Computed values

## PdGeS [Pca2_1]
DFT (r2SCAN) results
shear modulus G: 63 GPa
Young's modulus: 161 GPa

## Y4SnGeTe2 [I-4m2]
r2SCAN+rVV10 results
interband ε_2 at 0.5 eV: 15
interband ε_2 at 0.75 eV: 15
interband ε_2 at 1 eV: 16
interband ε_2 at 1.25 eV: 16
interband ε_2 at 1.5 eV: 14
interband ε_2 at 2 eV: 11

## RbBF4 [Pnma], (210) surface, ending in F over F and RbBF2, from the bulk band edges
DFT (r2SCAN) results
surface electron affinity χ: 0.59 eV

## MgSnBi2 [I-42d]
r2SCAN+rVV10 results
bandwidth of hyperbolic dispersion: 0.00 eV
CIELAB chroma: 5
lightness in CIE L*a*b* colour space: 68
CIE a*: -1
b* (yellowness/blueness): -5
solar absorptance α_s (flat surface): 58 %

## La2PdGa7 [P-4m2]
DFT (r2SCAN) results
nearest-neighbour spacing d(Ga–Ga): 2.50 Å
Pd–Ga nearest-neighbor distance: 2.55 Å
La–Ga nearest-neighbor distance: 3.32 Å

## ZnAl4O7 [C2/c]
DFT (r2SCAN) results
square root of the a-axis mean-square displacement of O at 298 K: 0.086 Å
rms vibrational amplitude of O in the b direction at 298 K: 0.082 Å
root-mean-square displacement of oxygen along the c axis at 298 K: 0.082 Å

## Rb2PbNb2O7 [Imm2]
hybrid DFT (HSE06) results
theoretical band gap: 3.85 eV

## PtSe2 [R-3m]
GW (G₀W₀@HSE06) results
theoretical direct band gap: 1.23 eV
renormalisation factor Z at the valence-band maximum: 0.77
Z_CBM: 0.78
theoretical spin-orbit-corrected direct band-gap energy: 1.21 eV

## kesterite-type Cu2ZnSiSe4, electron carriers
HSE06+SOC results
S (300 K, doping 1e+18 cm⁻³): -255 μV K⁻¹
S (300 K, doping 1e+19 cm⁻³): -96 μV K⁻¹
S (300 K, doping 1e+20 cm⁻³): -37 μV K⁻¹

## SrV4O9 [P4/n], (100) surface, ending in O over VO, from the bulk band edges
r2SCAN+U results
surface electron affinity χ: 4.64 eV

## Fe3Ni12Ga [P4/mmm]
DFT (r2SCAN) results
total magnetic moment per atom: 1.06 μ_B/atom

## Ca3Mg2In9 [Immm]
DFT (r2SCAN) results
number of 5s electrons per indium atom in filled states: 1.2
indium 5s band centre (filled states only, Fermi level at zero): -5.87 eV
number of 5p electrons per indium atom in filled states: 2.5
indium 5p band centre (filled states only, Fermi level at zero): -2.91 eV

## Sr8RhAu2 [C2/m]
DFT (r2SCAN) results
mean Bader charge on strontium atoms: 0.98 e
mean Bader charge on rhodium atoms: -2.98 e
mean Bader charge on gold atoms: -2.43 e

## CaSc2Te4 [P2/m]
r2SCAN+rVV10 results
square root of the a-axis mean-square displacement of Ca at 298 K: 0.118 Å
rms vibrational amplitude of Ca in the b direction at 298 K: 0.105 Å
root-mean-square displacement of calcium along the c axis at 298 K: 0.103 Å
square root of the a-axis mean-square displacement of Sc at 298 K: 0.101 Å
rms vibrational amplitude of Sc in the b direction at 298 K: 0.099 Å
root-mean-square displacement of scandium along the c axis at 298 K: 0.109 Å

## chalcopyrite-type BeSiP2, point defect H_i
hybrid DFT (HSE06) results
trap level E_t − E_v (+/−): 1.33 eV
trap depth E_c − E_t (+/−): 0.54 eV

## Pt3CrO8 [P6_3mc]
DFT (r2SCAN) results
shear modulus G: 69.9 GPa
Young's modulus: 181 GPa
Poisson ratio: 0.29
calculated density: 9.20 g/cm^3
bulk modulus under hydrostatic loading: 136 GPa
elastic anisotropy (universal index): 0.37

## PdSnTe4 [P2_1/c]
DFT (r2SCAN) results
mean density of states in a window of roughly ±0.4 eV centred on E_F: 0.517 states/eV per atom

## Pb2Zn2Se3Te [R3m]
PET-OMAD-S (machine-learned potential) results
enthalpy of formation: -0.38 eV per atom

## Nb2PtSe6 [C2/m]
r2SCAN+rVV10 results
average volume per atom: 22.2 Å³/atom

## Fe2Nb2O7 [C2/m]
r2SCAN+U results
calculated density: 4.47 g/cm^3

## CsLiHfF6 [P-31c]
hybrid DFT (HSE06) results
theoretical direct band gap: 9.12 eV
theoretical electronic band gap E_g with SOC included: 9.07 eV
theoretical spin-orbit-corrected direct band-gap energy: 9.07 eV

## KLiNpBr6 [P-31c]
r2SCAN+U results
average volume per atom: 35.2 Å³/atom

## Ga0.5625Al0.4375As/Al0.6875Ga0.3125As0.25P0.75 heterojunction, (001) orientation, at the in-plane lattice constant of GaAs
HSE06+SOC results
CBO (Al0.6875Ga0.3125As0.25P0.75 − Ga0.5625Al0.4375As): -0.461 eV
VBO (Ga0.5625Al0.4375As − Al0.6875Ga0.3125As0.25P0.75): 0.378 eV
theoretical band gap E_g of Ga0.5625Al0.4375As: 1.92 eV
theoretical band gap E_g of Al0.6875Ga0.3125As0.25P0.75: 1.83 eV

## Sc4TiSb5 [I4/mmm]
DFT (r2SCAN) results
density of states at the Fermi level: 0.39 per eV per atom

## Pd4Cu2Ag [R-3m]
DFT (r2SCAN) results
average volume of palladium atoms by Bader partitioning: 15.5 Å³
average volume of copper atoms by Bader partitioning: 11.6 Å³
average volume of silver atoms by Bader partitioning: 15.2 Å³

## SrPd4Ag [F-43m]
DFT (r2SCAN) results
Sr 4d contribution to N(E_F) in states per eV per Sr atom: 0.32
Pd 4d contribution to N(E_F) in states per eV per Pd atom: 0.64
Ag 4d contribution to N(E_F) in states per eV per Ag atom: 0.024

## Pb2SSe [I-42d]
TASK results
remark: doubtful
electron effective mass m*: 0.53 mₑ

## PbZrO3 [R-3c], +4.5% shear strain between [1-100] and [0001]
TASK results
theoretical band gap: 3.81 eV

## BeZn4S5 [I-4m2]
r2SCAN+D3(BJ) results
reciprocal of the direction-averaged inverse hole effective mass: 0.447 mₑ

## CuPS3 [P4_2/mnm], at 2 GPa
DFT (PBEsol) results
theoretical minimum direct band gap: 1.225 eV
experiment: CuPS3 (P42/mnm) at ambient pressure: band gap = 2.2 eV (298 K, UV-vis diffuse reflectance)

## TlNiVBr6 [C2]
r2SCAN+U+rVV10 results
electron effective mass m*: 16.00 mₑ

## PbTi3O7 [I-4m2]
r2SCANh results
theoretical direct band gap: 3.16 eV
theoretical electronic band gap E_g with SOC included: 2.55 eV
calculated density: 6.05 g/cm^3
E_compound − E_competing phases: 75 meV atom⁻¹
experiment: PbTi3O7 (monoclinic, P21/m): density = 5790 kg/m³, or 5.79 g/cm³